Simulation summary

crystal	symmetry	theory	result	lab value
Cs2MnSiSe4	Fddd	hybrid DFT (HSE06)	calculated band gap 3.19 eV	-
Pt2SnSe6	C2/m, #12	r2SCAN+rVV10	rms displacement along one axis at 0 K (Pt) 0.029 Å; rms displacement along one axis at 0 K (Sn) 0.037 Å; rms displacement along one axis at 0 K (Se) 0.040 Å	-
FeCl3	P312	hybrid DFT (HSE06)	sizes of the largest moments within atomic spheres (Fe) 4.11 μB; sizes of the largest moments within atomic spheres (Cl) 0.21 μB	FeCl3 (R-3): ordered moment 4.3 μB (for Fe, 4.2 K, neutron diffraction)
La2SiO4(CO3)	P-1, #2	DFT (r2SCAN)	electron effective mass 18.00 m_e	-